{"formula": "Ba₅P₄", "sg": "#64", "case": "(001) biaxial strain, ε∥ = +3%, ε⊥ = 0", "xc": "DD-r2SCANH", "calculated band gap [eV]": 1.84}
{"formula": "SnGe₅S₂Te₄", "sg": "#8", "xc": "HISS+SOC", "calculated band gap [eV]": 0.70}
{"formula": "clinopyroxene MgGeO₃", "xc": "hybrid DFT (HSE06)", "calculated band gap [eV]": 4.59, "measured": "MgGeO3 (Pbca): optical gap 5.68 eV (polycrystal, 295 K, diffuse reflectance)"}
{"formula": "MoNbCN", "sg": "#11", "xc": "hybrid DFT (HSE06)", "calculated band gap [eV]": 0.00}